Calculated properties

Sc3Bi2Se (scandium bismuth selenide) (C2/m), V_Se (q = 0) defect, periodic cell with 36 atoms by HSE06 hybrid DFT => DOS within ~0.4 eV of E_F 0.357 states/eV per atom
BaCu2O2 (I41/amd), As substituting for O, 1 in 12 by r2SCAN meta-GGA => unit-cell edge length c 10.34 Å, average bond length at the dopant site (2 nearest neighbors) 2.264 Å, lattice volume change on a per-atom basis 3.767 %
ScAsTe3 (R3m), temperature: 300 by Boltzmann equation in PET-MAD, on a structure that the potential relaxed and DFT didn't => off-diagonal share of the lattice thermal conductivity at 300 K in an MLIP-based BTE calculation 7.38 %, proportion of heat-carrying phonon scattering due to 4-phonon interactions at 300 K (Peierls-Boltzmann equation, machine-learning force field) 12.5 %, thermal-conductivity-weighted median phonon mean free path at 300 K from the BTE with a machine-learning interatomic potential 17.0 nm, κ_lat (a axis, 300 K, MLIP-BTE) 2.49 W/m·K, bb component of the lattice thermal conductivity tensor at 300 K (BTE with MLIP force constants) 2.49 W/m·K, c-axis lattice thermal conductivity at 300 K from the Boltzmann transport equation with a machine-learned potential 0.59 W/m·K
Cu2MgSnS4 (I-42m), Sn on Mg's site by HSE06 hybrid DFT (remark: further charges may be stable) => transition level ε(+2/+1) measured from the VBM 0.48 eV, transition level ε(+2/+1) measured down from the CBM 1.00 eV, transition level ε(+1/0) measured from the VBM 0.69 eV, transition level ε(+1/0) measured down from the CBM 0.79 eV
V8C2N (C2/m) by r2SCAN meta-GGA => number of electrons in occupied 3d states per V atom 3.8, barycentre of the filled part of the V 3d band referenced to the Fermi energy -2.08 eV, number of electrons in occupied 2p states per C atom 3.4, barycentre of the filled part of the C 2p band referenced to the Fermi energy -4.45 eV, number of electrons in occupied 2p states per N atom 4.1, barycentre of the filled part of the N 2p band referenced to the Fermi energy -6.34 eV
Er2P3N7 (P-42_1m) by r2SCAN meta-GGA => E_f -1.3 eV/atom
ScIn3S6 (scandium indium sulfide) (R32), R32 ordered phase, 50% dissimilar pairs by GGA-PBEsol => electron band mass 0.15 m_e
Ba2GaN (barium gallium nitride) (Pnma) by r2SCAN+rVV10 => volume 28 Å^3/atom
Ti(SeO3)2 (P21/c), interstitial H by r2SCAN with HSE06 band edges => transition level ε(+1/0) measured from the VBM 3.37 eV, transition level ε(+1/0) measured down from the CBM 0.65 eV
ordered Ba0.5Sr0.5Si2 (Pnma) by r2SCAN meta-GGA => K_0 31 GPa
CuCdF4 (copper cadmium fluoride) (I4/mcm) by HSE06 hybrid DFT => high-frequency relative permittivity 2.51, refr. index 1.58, birefringence Δn 0.023, sub-gap reflectivity R 0.051, electronic polarizability volume 5.83 Å³ per formula unit
intermetallic W2Ru5 (R-3m) by vdW-DF3-opt1 => DOS within ~0.2 eV of E_F 1.138 states/eV per atom
intermetallic HfCuAl (P-6m2) by r2SCAN meta-GGA => magnitude of e²qQ/h at the Al site 8.69 MHz, highest ν_NQR(Al) 2.61 MHz
SrLaAuTe3 (strontium lanthanum gold telluride) (Pnma) by HSE06 hybrid DFT => calculated band gap 1.4 eV
Cu2GaSbSe4 (I-42m) by GGA-PBEsol => lowest Γ-point phonon frequency excluding acoustic modes (imaginary reported as negative) 27.35 cm-1
CaLaAg4Si4 (calcium lanthanum silver silicide) (P4/mmm) by r2SCAN meta-GGA => L* 72, CIE a* 2, b* coordinate in CIELAB colour space -1, chroma C* 2
monoclinic hafnium dioxide (P2_1/c), Zr_Hf-F_i complex by PBE0 (remark: Zr_Hf–F_i(+1) can rearrange into a lower defect; Zr_Hf–F_i can rearrange into a lower defect; F_i(+1) can rearrange into a lower defect; F_i can rearrange into a lower defect) => E_b (energy cost of separating the pair) for (Zr_Hf-F_i) (q = +1) formed from Zr_Hf (q = 0) + F_i (q = +1) 0.03 eV
NbSn3S8 (niobium tin sulfide) (P-3m1), P = 0.5 GPa by r2SCAN+D3(BJ) => volume 22 Å^3/atom
ZrV2C (zirconium vanadium carbide) (Cmmm) by r2SCAN+rVV10 => E_f -0.4 eV/atom
dibarium ferrite (Ba2Fe2O5) (P4/mmm) by r2SCAN+U => calculated minimum vertical gap between the valence and conduction bands 1.52 eV
intermetallic MgAg4Al2 (R-3m), (0001)-oriented surface, film 13.9 angstroms in thickness by HSE06 hybrid DFT => calculated band gap 0.0 eV
La4GaN2 (lanthanum gallium nitride) (Cmcm) by r2SCAN meta-GGA => bulk modulus (K) 66.4 GPa
ScSbNi2O6 (R3) by r2SCANh (remark: not the ground state) => largest atomic spin magnetic moment 1.713 μB [experiment: ordered moment = 1.87 μB (trigonal corundum-related Ni3TeO6 type, for Ni, 1.7 K, neutron powder diffraction)]
Sc3AlN2 (P63/mmc), temperature: 300, mass of: Al, mass: 3.0 by Boltzmann equation in r2SCAN, with Al's mass set to 3 (remark: without scattering by electrons; metallic, and in good metals electrons carry most of the heat; the lattice part leaves out scattering by electrons, so may be too high) => directionally averaged κ_L at 300 K from the r2SCAN phonon BTE with one element's mass altered 17.06 W/m·K, largest principal value of the r2SCAN BTE lattice thermal conductivity tensor at 300 K with the mass of one element artificially altered 20.49 W/m·K, κ_lat along the lowest-conductivity axis (T = 300 K, BTE, r²SCAN, mass of one atomic species changed) 10.20 W/m·K, κ_lat anisotropy ratio (max/min) at 300 K from the r2SCAN phonon BTE with mass substitution on a single element 2.01, isotopically pure average lattice thermal conductivity at 300 K (r2SCAN, BTE, one element's mass changed) 17.06 W/m·K, lattice thermal conductivity along the a axis at 300 K from the Boltzmann transport equation in r2SCAN with the atomic mass of one element changed 20.49 W/m·K
intermetallic Ni2AgAl3 (P4/mmm) by r2SCAN meta-GGA => reflectance dip wavelength 540 nm, reflectance at the dip 47 %
LaFe5Al7 (C2), Pb substituting for Al (next to 7 Al, 6 Fe and 1 La), 1 in 14 by SevenNet-0 (machine-learned potential) => ΔE_sub 1.5 eV
Fe(110) contact to single-layer MoSe2 by r2SCAN+rVV10 => unrelaxed work of separation W_sep 1.397 J/m^2, monolayer–substrate separation 2.298 Å, WF of the contact 4.906 eV, vacuum-level shift ΔE_vac upon sheet adsorption -0.365 eV
La2SnTe (lanthanum tin telluride) (C2/c) by r2SCAN+rVV10 => ρ_calc 6.24 g/cc, formation energy ΔE_cp relative to the most competing phases 11 meV atom⁻¹, atomization energy per atom 5.04 eV/atom, D(E_F) 0.17 per eV per atom
intermetallic Pd8AuIn2 (Immm), (001)-oriented surface, film 12.0 angstroms in thickness by PET-OMat-S (machine-learned potential) => surface formation energy 1.3 J/m^2
Cu3VSeS3 (R3m), at T = 600 K by r2SCAN meta-GGA => phonon frequency below which 50% of the heat is carried 41 cm-1, phonon frequency below which 90% of the heat is carried 71 cm-1
BaCaMg2Si2 (P-3m1), at 300 K by r2SCAN meta-GGA => v_median of heat carriers along the axis of smallest κ 2.3 km/s, median phonon scattering time for heat-carrying modes in the direction of poorest heat conduction 14 ps
BaSr2Y2Cu2PtO10 (Cm) by r2SCAN+U => number of electrons in occupied 5p states per Ba atom 5.9, mean energy of the filled barium 5p states measured from the valence band edge -11.32 eV, number of electrons in occupied 4d states per Y atom 1.3, mean energy of the filled yttrium 4d states measured from the valence band edge -2.85 eV, number of electrons in occupied 3d states per Cu atom 9.2, mean energy of the filled copper 3d states measured from the valence band edge -3.81 eV